[r2SCAN] VMn₄Co₁₀Ga₅ in R3̄m: energy above the hull (EAH) = 0.0 meV/atom, cohesive energy E_c = 4.21 eV atom⁻¹, density of states at the Fermi level = 0.48 per eV per atom, bare Sommerfeld coefficient = 22.8 mJ/(mol K²), mass density = 8.63 g/cc
[r2SCAN] BaSr5O6 in C2/m: C_V at 50 K = 64 J/(mol K), C_V at 100 K = 157 J/(mol K), C_V at 200 K = 244 J/(mol K), C_V at 298 K = 271 J/(mol K), C_V at 600 K = 292 J/(mol K), C_V at 1000 K = 296 J/(mol K)
[r2SCAN] Gd6C3Cl5 in C2/m: energy above the hull (EAH) = 0.0 meV/atom, cohesive energy E_c = 5.43 eV atom⁻¹, density of states at the Fermi level = 0.11 per eV per atom, bare Sommerfeld coefficient = 3.5 mJ/(mol K²), mass density = 6.20 g/cc
[r2SCAN] ScGeNbO₆ in P4₂nm: C_V at 50 K = 15.3 J/(mol K), C_V at 100 K = 54.9 J/(mol K), C_V at 200 K = 125.1 J/(mol K), C_V at 298 K = 164.7 J/(mol K), C_V at 600 K = 206.1 J/(mol K), C_V at 1000 K = 217.8 J/(mol K)
[r²SCAN+rVV10] BAsO₃ in P1̄: C_V at 50 K = 14.5 J/(mol K), C_V at 100 K = 32.0 J/(mol K), C_V at 200 K = 59.0 J/(mol K), C_V at 298 K = 77.5 J/(mol K), C_V at 600 K = 105.0 J/(mol K), C_V at 1000 K = 116.5 J/(mol K)
[r2SCAN] Zr₂Se₃ in P2₁/m: energy above the hull (EAH) = 25 meV/atom, cohesive energy E_c = 5.36 eV atom⁻¹, density of states at the Fermi level = 0.12 per eV per atom, bare Sommerfeld coefficient = 1.40 mJ/(mol K²), mass density = 5.79 g/cc
[r2SCAN] Ce3Th2PaN6 in C2/m: energy above the hull (EAH) = 5 meV/atom, cohesive energy E_c = 6.66 eV atom⁻¹, density of states at the Fermi level = 0.56 per eV per atom, bare Sommerfeld coefficient = 15.8 mJ/(mol K²), mass density = 9.95 g/cc, formation energy with SOC = -1.758 eV atom⁻¹
[r2SCAN] BaPt₂Zn in R3̄m: energy above the hull (EAH) = 93 meV/atom, cohesive energy E_c = 4.45 eV atom⁻¹, density of states at the Fermi level = 0.49 per eV per atom, bare Sommerfeld coefficient = 4.68 mJ/(mol K²), mass density = 10.3 g/cc, formation energy with SOC = -0.695 eV atom⁻¹
[r2SCAN] TiPtZn in P-3m1: energy above the hull (EAH) = 10 meV/atom, cohesive energy E_c = 4.72 eV atom⁻¹, density of states at the Fermi level = 0.30 per eV per atom, bare Sommerfeld coefficient = 2.13 mJ/(mol K²), mass density = 11.2 g/cc, formation energy with SOC = -0.766 eV atom⁻¹
[PBEsol+DMFT] V₂TaIr₉ in P4/mmm: electronic specific heat coefficient C_el/T = 14.08 mJ/(mol K²)
[harmonic phonons (r²SCAN+U, with PBEsol+U's Born charges)] CrF₂ in P4₂/mnm: ratio of upper to lower edge of the lowest phonon band gap (r2SCAN+U, 1 if no gap) = 1.18, r2SCAN+U ZPE = 48.5 meV/atom, S_vib (298 K, r2SCAN+U) = 78.0 J/(mol K), harmonic isochoric heat capacity at 298 K from r2SCAN with a Hubbard U correction = 63.9 J/(mol K) [experimental value: CrF2 (P21/c): standard entropy 83.7 J/(mol K) (298 K), heat capacity 64.8 J/(mol K) (298 K)]
[r2SCAN] La₄Pt₂Au₃ in P3̄m1: energy above the hull (EAH) = 106 meV/atom, cohesive energy E_c = 5.11 eV atom⁻¹, density of states at the Fermi level = 0.65 per eV per atom, bare Sommerfeld coefficient = 13.77 mJ/(mol K²), mass density = 11.47 g/cc, formation energy with SOC = -0.948 eV atom⁻¹
[r2SCAN] Nb₃Au₂ in I4/mmm: energy above the hull (EAH) = 0.0 meV/atom, cohesive energy E_c = 5.42 eV atom⁻¹, density of states at the Fermi level = 0.68 per eV per atom, bare Sommerfeld coefficient = 8.05 mJ/(mol K²), mass density = 12.63 g/cc, formation energy with SOC = -0.212 eV atom⁻¹
[r2SCAN] HfPd₃Ga₂ in P3̄m1: energy above the hull (EAH) = 68 meV/atom, cohesive energy E_c = 4.73 eV atom⁻¹, density of states at the Fermi level = 0.39 per eV per atom, bare Sommerfeld coefficient = 5.46 mJ/(mol K²), mass density = 11.22 g/cc, formation energy with SOC = -0.667 eV atom⁻¹
[r2SCAN] ZrMnSi₂ in Immm: energy above the hull (EAH) = 8 meV/atom, cohesive energy E_c = 5.21 eV atom⁻¹, density of states at the Fermi level = 0.36 per eV per atom, bare Sommerfeld coefficient = 3.36 mJ/(mol K²), mass density = 5.67 g/cc
[PBEsol+DMFT] Ba₂Rh₂Zn in C2/c: electronic specific heat coefficient C_el/T = 4.890 mJ/(mol K²)
[r2SCAN] Sc₁₂Co₅Ga in Immm: energy above the hull (EAH) = 20 meV/atom, cohesive energy E_c = 4.40 eV atom⁻¹, density of states at the Fermi level = 0.56 per eV per atom, bare Sommerfeld coefficient = 23.6 mJ/(mol K²), mass density = 4.38 g/cc
[harmonic phonons (r²SCAN+U, with PBEsol+U's Born charges)] delafossite CuFeO2 in R-3m: harmonic isochoric heat capacity at 298 K from r2SCAN with a Hubbard U correction = 78.8 J/(mol K) [experimental value: heat capacity 80 J/(mol K) (298 K)]
[r2SCAN] Co₀.₆₆Hf₀.₁₆B₀.₁₈ metallic glass (remark: a learned potential made the glass): vibrational entropy at 300 K = 3.37 k_B per atom, zero point energy E_ZP = 44.6 meV/atom
[r²SCAN+rVV10] a-Ge₀.₀₇Sb₀.₃₂Se₀.₆₁ (remark: a learned potential made the glass): vibrational entropy at 300 K = 5.29 k_B per atom, zero point energy E_ZP = 23.2 meV/atom
[r2SCAN] W₂RuB₂ in Immm: energy above the hull (EAH) = 18 meV/atom, cohesive energy E_c = 7.23 eV atom⁻¹, density of states at the Fermi level = 0.36 per eV per atom, bare Sommerfeld coefficient = 4.25 mJ/(mol K²), mass density = 14.62 g/cc, formation energy with SOC = -0.288 eV atom⁻¹
[r2SCAN] MnCo₂Ga₃ in P4/mmm: S_vib(50 K) = 10.8 J/(mol K), S_vib(100 K) = 51.0 J/(mol K), S_vib(200 K) = 127.8 J/(mol K), S_vib(298 K) = 181.8 J/(mol K), S_vib(600 K) = 282.6 J/(mol K), S_vib(1000 K) = 358.2 J/(mol K)
[r2SCAN] Ti₄Nb₂Zn₃C₃ in C2/c: energy above the hull (EAH) = 65 meV/atom, cohesive energy E_c = 5.48 eV atom⁻¹, density of states at the Fermi level = 0.46 per eV per atom, bare Sommerfeld coefficient = 13.0 mJ/(mol K²), mass density = 6.13 g/cc
[r2SCAN] Y₂Fe₂Rh₃B₄ in Fmmm: energy above the hull (EAH) = 74 meV/atom, cohesive energy E_c = 5.91 eV atom⁻¹, density of states at the Fermi level = 0.37 per eV per atom, bare Sommerfeld coefficient = 9.7 mJ/(mol K²), mass density = 7.33 g/cc
[r2SCAN] La₃Pd₂ZnIn₃ in P6̄2m: energy above the hull (EAH) = 4 meV/atom, cohesive energy E_c = 3.97 eV atom⁻¹, density of states at the Fermi level = 0.45 per eV per atom, bare Sommerfeld coefficient = 9.45 mJ/(mol K²), mass density = 7.88 g/cc
[PBEsol+DMFT] RbMoSeO₆ in P312, [112̄0] axis strained uniaxially by +3%: electronic specific heat coefficient C_el/T = 5.472 mJ/(mol K²)
[r2SCAN] Ni₈Ge₂B₃ in Pmmn: energy above the hull (EAH) = 0.0 meV/atom, cohesive energy E_c = 5.19 eV atom⁻¹, density of states at the Fermi level = 0.24 per eV per atom, bare Sommerfeld coefficient = 7.3 mJ/(mol K²), mass density = 8.40 g/cc
[r²SCAN, harmonic, at constant volume] Os₁₁IrSi₁₂ in P3: constant-volume heat capacity at 298 K (r2SCAN, harmonic approximation) = 521 J/(mol K)
[PBEsol+DMFT] Rh₃Pt in P6₃/mmc, (0001)-oriented surface, thickness t = 4.4 Å: electronic specific heat coefficient C_el/T = 20.888 mJ/(mol K²)
[r2SCAN] AgGeSbO₅ in C2/c: C_V at 50 K = 30.4 J/(mol K), C_V at 100 K = 69.6 J/(mol K), C_V at 200 K = 121.6 J/(mol K), C_V at 298 K = 150.4 J/(mol K), C_V at 600 K = 183.2 J/(mol K), C_V at 1000 K = 192.8 J/(mol K)
[a learned potential, quasi-harmonic to first order, at constant pressure, on a structure that the potential relaxed and DFT didn't] ZnCr₂O₄ in Fd3̄m: heat capacity at constant pressure at 300 K by a learned potential = 126.7 J/(mol K) [experimental value: heat capacity 128.6 J/(mol K) (powder, 298.15 K, DSC)]
[PBEsol+DMFT at 600 K with a fixed double counting] FeAl₁₂ in Im3̄: spectral weight on magnetic ions normalised to the total at the poorer edge of the DMFT energy gap, assigned 0 if there is no gap or a broad band sets it = 0.00 %, electronic heat capacity coefficient by DMFT = 11.2 mJ/(mol K²)